DFT results

According to r2SCAN+U, the (100) surface of MnOF (C2/m) (ending in F over Mn2O2) has a magnetization integrated within the sphere around each topmost Mn atom of 3.31 Bohr magnetons. According to DFT-r2SCAN, B2 TiRu (Pm-3m, #221) (-0.5% strain applied along the [111] axis) has a cell volume per atom of 14.4 Å³ per atom. As measured, unstrained TiRu (Pm-3m) has a volume of 14.42 Å³/atom (diffraction). According to r2SCAN with HSE06 band edges, F at the O position in Zn2As2O7 (C2/c, #15) (Wyckoff position 8f (0.05, 0.35, 0.44)) has a zero-phonon transition energy for hole capture by the q = -1 defect of 2.12 eV, a structural relaxation energy after a defect of charge -1 captures a hole of 1.09 eV, a classical energy barrier for hole capture by multiphonon emission at charge -1 of 0.24 eV and an emission peak energy for radiative hole capture in charge state -1 of 1.03 eV. At the DFT-r2SCAN level, CuMgAs2O7 (P2_1/c, #14) (temp. 300 K) shows a κ_lat (a axis) of 2.5 W/mK, a lattice thermal conductivity along [010] of 2.6 W/mK and a κL,c of 2.5 W/mK. According to r2SCAN+rVV10, the InSe (0001) [P6_3/mmc]/BeTe (110) [F-43m] interface, fit 3 has a work of interfacial separation of 0.172 J m⁻², a shortest film–substrate distance of 3.68 angstrom and an interfacial dipole shift of 0.0748 eV. At the PET-OMat-S (machine-learned potential) level, Ti4Co3IrP4 (P-43m) shows a formation energy of -0.97 eV atom⁻¹. At the DFT-r2SCAN level, Cd2PdPuO6 (C2/m, #12) shows a shortest Pu–O distance of 1.88 angstrom, a shortest Pd–O distance of 2.00 angstrom and a shortest Cd–O distance of 2.17 angstrom. At the r2SCAN+rVV10 level, wurtzite GaSb(10-10) (terminated by GaSb over GaSb) shows an outward shift δz of outer Ga atoms with respect to mid-slab of -0.57 angstrom and an outward shift δz of outer Sb atoms with respect to mid-slab of 0.28 angstrom. At the r2SCAN+rVV10 level, Y4Th2Zr3O14Cl2F2 (P-3m1, #164) shows a formation energy of -3.85 eV atom⁻¹. At the DFT-r2SCAN level, a neutral Se-site vacancy in CuSe (Cmcm, #63) (8f site at (0, 0.49, 0.57), Se-rich conditions) shows a defect formation energy (no ionic relaxation) of 2.57 eV and a ΔM_tot of 0.0 Bohr magnetons. According to DFT-r2SCAN, BaMn3S4 (Pa-3, #205) has a cell volume per atom of 24.7 Å³ per atom. According to DFT-HSE06, O in an interstitial position in 4H-SiC (remark: shallow levels aren't counted) has a most positive stable charge state of 1 e and a lowest stable charge state of -2 e. At the DFT-r2SCAN level, La6MnSn2S14 (P3, #143) (temp. 300 K) shows a κ_lat (a axis) of 1.3 W/mK, a lattice thermal conductivity along [010] of 1.3 W/mK and a κL,c of 1.5 W/mK. At the DFT-r2SCAN level, Ti2Pd8Au (C2/m, #12) shows a L* value of 83, a CIELAB a* of 0.00, a CIE b* of -1 and a chroma C* of 1. According to DFT-r2SCAN, SrCa3O4(110) (Pm-3m, #221) has a surface energy per unit area of 1.07 J m⁻². At the r2SCAN+U level, CoRh2O4 (Fd-3m, #227) shows an electron effective mass mn* (density of states) of 1.3 m₀, an effective density of states in the conduction band at 300 K of 3.7e+19 per cm³, an energy separation to the next conduction band of the same spin of 0.35 eV, a hole effective mass mp* of 5.1 m₀, a valence band DOS mass of 22 m₀ and a Nv at 300 K of 2.6e+21 per cm³.